Calculated properties

1. C8H4MnO4 (P2/c): r2SCAN+rVV10 K$_{0}$ 22 GPa
2. Ba$_{5}$Sb$_{2}$O$_{2}$ (P4/mmm): r2SCAN+rVV10 K$_{0}$ 42 GPa
3. Sc$_{3}$AlN$_{2}$ (P6$_{3}$/mmc): GGA-PBEsol K$_{0}$ 133 GPa
4. La$_{5}$GaBi$_{2}$ (Pbam): r2SCAN+rVV10 K$_{0}$ 45 GPa
5. Sr$_{3}$CaAu (Pm$\bar{3}$m): vdW-DF-cx K$_{0}$ 27 GPa
6. WC-type MoN (P-6m2): GGA-PBEsol K$_{0}$ 379 GPa [experiment: MoN (P63mc): bulk modulus 345 GPa (powder, synchrotron X-ray diffraction in a diamond anvil cell)]
7. Ir$_{2}$ZnAl$_{8}$ (C2/m): r²SCAN K$_{0}$ 135 GPa
8. Ta$_{3}$Mg (P4/mmm): PET-OMAD-S (machine-learned potential) K$_{0}$ 115 GPa
9. Cd5Te4Se (I-4): r2SCAN+rVV10 K$_{0}$ 45 GPa
10. MnFe$_{2}$S$_{4}$ (C2/m): SevenNet-0 (machine-learned potential) K$_{0}$ 245 GPa
11. K$_{3}$BiS$_{3}$ (P2$_{1}$3): r2SCAN+rVV10 K$_{0}$ 19 GPa
12. Pd5SbP (P4/mmm): r²SCAN K$_{0}$ 163 GPa
13. SrYPt$_{4}$ (F$\bar{4}$3m): r²SCAN K$_{0}$ 154 GPa
14. NaCl-type TbP: r²SCAN K$_{0}$ 91 GPa
15. NaTlSSe (I2$_{1}$2$_{1}$2$_{1}$): MACE-MPA-0 (machine-learned potential) (remark: doubtful: it relaxed to a cell whose proportions differ from the given one's by over 8%) K$_{0}$ 25 GPa
16. rock-salt MnTe (Fm-3m): r2SCAN+rVV10 K$_{0}$ 58 GPa [experiment: MnTe (P63/mmc): bulk modulus 54 GPa]
17. La$_{2}$AgPO$_{2}$ (C2/m): r²SCAN K$_{0}$ 65 GPa
18. B2 CsI: HSEsol K$_{0}$ 12 GPa [experiment: bulk modulus 12.9 GPa (CsCl structure, 298 K, from single-crystal elastic constants)]
19. Mn$_{3}$IrCu$_{8}$Te$_{2}$ (R$\bar{3}$m): r²SCAN K$_{0}$ 30 GPa
20. VMnIrPt (Pmmm): r²SCAN (remark: doubtful) K$_{0}$ 201 GPa
21. TaMnGa$_{4}$Al$_{2}$ (P4/nmm): r²SCAN K$_{0}$ 98 GPa
22. MoCo$_{2}$B$_{4}$ (Immm): r²SCAN K$_{0}$ 322 GPa
23. cubic BaSnO$_{3}$: r²SCAN K$_{0}$ 159 GPa [experiment: bulk modulus 178 GPa (cubic perovskite, powder, high-pressure x-ray diffraction)]
24. InMoO$_{3}$ (R$\bar{3}$): r2SCAN+U K$_{0}$ 189 GPa
25. Zr$_{2}$V$_{3}$Ir (R$\bar{3}$m): GGA-PBEsol K$_{0}$ 191 GPa
26. VMo$_{2}$Al (Ama2): r²SCAN K$_{0}$ 217 GPa
27. Ni$_{5}$Ti$_{3}$O$_{12}$ (R$\bar{3}$): r2SCAN+U K$_{0}$ 202 GPa
28. CuMnZrS$_{4}$ (Imma): r²SCAN K$_{0}$ 82 GPa
29. Fe3TiSb2(PO4)6 (P1): r2SCAN+U K$_{0}$ 61 GPa
30. CsCdBr3 (P63/mmc): r2SCAN+rVV10 K$_{0}$ 18 GPa
31. Ba3Pt3Ga8 (Immm): r²SCAN K$_{0}$ 58 GPa
32. AlB$_{3}$P$_{4}$ (Cm): r²SCAN K$_{0}$ 135 GPa